First-principles data

Mo3Te8W (space group Imm2), -2.4% uniaxial strain along [100] by LDA -> calculated band-gap energy 0.72 eV
NPtSr6 (space group C2/m) by r2SCAN+rVV10 -> heat of formation -0.47 eV per atom
Ga4S7Sr (space group Pmn21) by r2SCAN -> C11 49.4 GPa, C12 14.6 GPa, C13 7.4 GPa, C22 63.4 GPa, C23 2.2 GPa, C33 45.9 GPa
AgAu2RbSe2 (space group C2/m), on the lattice of CsAgAu2Se2 by PBEsol -> static k value 10.6
YPS4 (space group I41/acd) by r2SCAN -> electron density-of-states effective mass 4.0 mₑ, 300 K effective density of conduction-band states N_C 2e+20 cm^-3, CB1–CB2 separation 0.00 eV, hole effective mass m_h* 1.6 mₑ, density-of-states mass m_d* for holes 2.5 mₑ, valence band effective density of states N_v at 300 K 9.7e+19 cm^-3
Ag3F (space group Pmm2) by r2SCAN -> Ag–F nearest-neighbor distance 2.40 angstrom, distance between nearest silver atoms 2.78 angstrom
Zr6GaBi2 (space group P-62m) by r2SCAN -> Bi quadrupolar coupling constant C_Q (absolute value) 69.4 MHz, highest zero-field quadrupole resonance frequency of the Bi nuclei 11.6 MHz
MnNi12Zn3 (space group P4/mmm) by r2SCAN -> slope of ln(magnetic moment) vs. ln(volume) 1.10, inverse volume compressibility 188 GPa
CaCl5CuRb2 (space group Cmc21) by r2SCAN+rVV10 shifted to the HSE06 gap -> refractive index n along [100] at λ = 589 nm 1.71, RI at 589 nm (along b) 1.68, refractive index along the c axis at 589 nm 1.68
TlSe-type GaInSe2 by r2SCAN+rVV10 -> CIE 1976 lightness 63, a* coordinate in CIELAB color space -3, CIELAB b* -3, C* (CIELAB color) 4
(132)-oriented Al2BeInN5Si surface (space group Cc) by r2SCAN -> surface energy σ 2.16 J m⁻²
β-In0.25Al0.75GaO3–β-Al1.5In0.25Ga0.25O3 heterointerface on a (−201) β-Al1.25In0.5Ga0.25O3 substrate by a dielectric-dependent hybrid + SOC -> conduction band offset (β-Al1.5In0.25Ga0.25O3 relative to β-In0.25Al0.75GaO3) 0.466 eV, calculated band gap of β-In0.25Al0.75GaO3 5.44 eV, calculated band gap of β-Al1.5In0.25Ga0.25O3 6.17 eV
BeS2Zn (space group Pmc21), hole carriers by r2SCAN + SOC -> Seebeck coefficient S at T = 600 K and doping concentration 1e+18 cm⁻³ 589 μV/K, Seebeck coefficient S at T = 600 K and doping concentration 1e+19 cm⁻³ 392 μV/K, Seebeck coefficient S at T = 600 K and doping concentration 1e+20 cm⁻³ 209 μV/K, Seebeck coefficient S at T = 600 K and doping concentration 1e+21 cm⁻³ 98 μV/K
Mg3NiO4 (space group Pm-3m), temperature: 300 by Boltzmann equation in the hybrid HSE06 (remark: without scattering by spins) -> average κ_L at 300 K (HSE06, BTE) 38.77 W/m-K, phonon thermal conductivity κ_ph at 300 K in the direction of poorest heat conduction, calculated with HSE06 38.8 W/m-K, κ_L anisotropy (max/min) at 300 K from the HSE06 phonon BTE 1.00
sodium chromium pyrophosphate (space group P21/c) by r2SCAN+U -> energy above the convex hull 0.0 meV/atom, D_calc 3.28 g/cc
Al2GaInO6 (space group C2/c) by r2SCAN -> r.m.s. amplitude of vibration of aluminum parallel to the a axis at 298 K 0.067 angstrom, u_rms(Al) along b at 298 K 0.068 angstrom, root-mean-square displacement of aluminum along the c axis at 298 K 0.063 angstrom, r.m.s. amplitude of vibration of oxygen parallel to the a axis at 298 K 0.079 angstrom, u_rms(O) along b at 298 K 0.082 angstrom, root-mean-square displacement of oxygen along the c axis at 298 K 0.074 angstrom
AgLa3Rh (space group Cmcm) by r2SCAN -> CIE 1976 lightness 78, a* coordinate in CIELAB color space 4, CIELAB b* 6, C* (CIELAB color) 8
Bi2MnO8Rh (space group Cmmm) by r2SCAN -> Bi 6s PDOS per atom integrated over occupied states 1.2, bismuth 6s band centre (filled states only, Fermi level at zero) -9.81 eV, Bi 6p PDOS per atom integrated over occupied states 1.1, bismuth 6p band centre (filled states only, Fermi level at zero) -5.70 eV, Mn 3d PDOS per atom integrated over occupied states 4.8, manganese 3d band centre (filled states only, Fermi level at zero) -4.09 eV
TaSb2 (space group P4/nmm) by TPSS -> mean atomic volume 22.7 Å3/atom
(10-11)-oriented Co5Fe surface (space group P-3m1) by r2SCAN -> surface energy σ 2.74 J m⁻²
Cr3Li2NbO8 (space group P63mc) by r2SCAN+U -> ΔE to next VB (same spin) 0.00 eV
Ba4LaO12Zr3 (space group Im-3m) by r2SCAN -> unscreened Drude plasma energy 2.08 eV, lowest plasmon frequency 1.11 eV, width of the transparency window above the plasmon 3.83 eV, solar absorptance of an opaque sample 82 %, luminous transmittance of a 10 nm thick film 97 %, average interband ε₂ between 800 and 2500 nm 0.57
digallium pentatelluride (space group Cmc21), 2D sheet, 1 layer by PET-OMat-S+D3(BJ) (machine-learned potential) -> cleavage energy E_cl 0.36 J m⁻²
Fe3La4Ru (space group R-3m) by r2SCAN -> D_calc 6.19 g/cc, formation energy ΔE_cp relative to the most competing phases 210 meV/atom, cohesive energy per atom 4.44 eV per atom, electronic density of states at the Fermi level N(E_F) 0.90 per eV per atom
Al5N6Sc (space group P3m1), In substitutional on Al (site 1 of 5), 1 in 20 by r2SCAN -> energy of substitution 3.44 eV
alpha′-gallium(III) sulfide (space group Cc) by r2SCAN+rVV10 -> bulk modulus K 42 GPa [lab value: bulk modulus = 47 GPa (powder, high-pressure X-ray diffraction)]
Mg4RhCu3 (space group P4/mmm) by r2SCAN -> imaginary dielectric function ε_2 (interband only) at 3 eV 7.8, imaginary dielectric function ε_2 (interband only) at 5 eV 3.9
AgHg2AlS4 (space group I-4) by r2SCAN+rVV10 -> mean atomic volume 23.2 Å3/atom
TaTiPt10 (space group C2/m) by SevenNet-l3i5 (machine-learned potential) (remark: without LO-TO splitting) -> highest phonon wavenumber at q = 0 (without LO–TO splitting) 182 cm^-1
SrHg2O2Cl2 (space group P21/c), at 300 K by r2SCAN -> lattice thermal conductivity κ_L 1.1 W/m-K, isotopically pure lattice thermal conductivity 1.1 W/m-K, phonon thermal conductivity κ_ph in grains of size 100 nm 0.84 W/m-K, phononic thermal diffusivity 0.59 mm²/s, constant-volume volumetric heat capacity ρc_v 1.81 MJ/(m³ K), heat-capacity-weighted anharmonic phonon linewidth as a percentage of frequency 3.1
Sr4Bi2S (space group Cmce) by r2SCAN + SOC (remark: The undoped crystal's own electrons and holes change the coefficient by 10 μV/K or more up to 10¹⁸ per cm³ at 900 K, and the second set's often at heavier doping and lower temperature too. Those values hang on the gap, and on giving electrons and holes the same relaxation time. r2SCAN usually makes a gap too narrow. HSE06 gives these bands a gap of 0.62 eV) -> relaxation-time-normalized electrical conductivity of the undoped crystal parallel to the a axis at 600 K 0.0034 ×10¹⁸ per Ω m s, relaxation-time-normalized electrical conductivity of the undoped crystal parallel to the a axis at 900 K 0.050 ×10¹⁸ per Ω m s, undoped electrical conductivity over relaxation time along the b axis at 600 K 0.0041 ×10¹⁸ per Ω m s, undoped electrical conductivity over relaxation time along the b axis at 900 K 0.058 ×10¹⁸ per Ω m s, intrinsic electrical conductivity in the c direction divided by the relaxation time at 600 K 0.0045 ×10¹⁸ per Ω m s, intrinsic electrical conductivity in the c direction divided by the relaxation time at 900 K 0.074 ×10¹⁸ per Ω m s
C29H32N4O4 (space group I-4) by r2SCAN+rVV10 -> mean atomic volume 9.2 Å3/atom